{"formula": "Sr2NiIrO6", "sg": "P1", "xc": "r²SCAN+U", "electric field gradient V_zz at Ni [×10²¹ V/m²]": -0.55, "electric field gradient asymmetry η at the nickel nucleus": 0.41, "Ni quadrupolar coupling constant C_Q (absolute value) [MHz]": 2.17, "highest nuclear quadrupole resonance frequency of nickel [MHz]": 1.12}
{"formula": "NiAs-type PtSb", "sg": "No. 194", "case": "Pt/Sb site exchange, charge: 0", "xc": "DFT-r2SCAN", "formation energy of a close antisite pair [eV]": 3.25}
{"formula": "Ti₄Co₃Rh", "sg": "No. 166", "xc": "DFT-r2SCAN", "Ti 3d partial density of states at the Fermi level per eV per Ti atom": 0.94, "Co 3d partial density of states at the Fermi level per eV per Co atom": 0.25, "Rh 4d partial density of states at the Fermi level per eV per Rh atom": 0.18}
{"formula": "alpha-SrSiO₃", "sg": "No. 15", "case": "-1.6% isotropic strain within the (100) plane", "measured": "SrSiO3 (C2/c): a = 12.305, b = 7.129, c = 10.861 Å (single crystal, single-crystal diffraction, on the paper's own axes); unstrained SrSiO3 (monoclinic, C2/c): density = 3.65 g/cm³", "xc": "DFT-HSE06", "a [angstrom]": 12.50, "cell length b [angstrom]": 7.053, "cell parameter along the c axis [angstrom]": 10.72, "mass density [g/cm^3]": 3.703, "mean distance to the closest neighbouring atom [angstrom]": 1.771, "shortest O nearest-neighbour distance [angstrom]": 1.584}
{"formula": "Ba₂LaPd", "sg": "No. 129", "xc": "DFT-r2SCAN", "nearest-neighbour La–Pd distance [angstrom]": 2.94, "nearest-neighbour Ba–Pd distance [angstrom]": 3.16, "minimum Ba–Ba interatomic distance [angstrom]": 4.27}
{"formula": "delafossite PdCoO2", "sg": "R-3m", "xc": "PBEsol+U", "volume per atom [Å³/atom]": 10.1}
{"formula": "ScHf₂Fe₄Ge₄", "sg": "No. 71", "xc": "DFT-r2SCAN", "volume per atom [Å³/atom]": 15.5}
{"formula": "Ta₂W₃CrN₆", "sg": "No. 12", "xc": "PET-OMat-S (machine-learned potential)", "volume per atom [Å³/atom]": 10.1}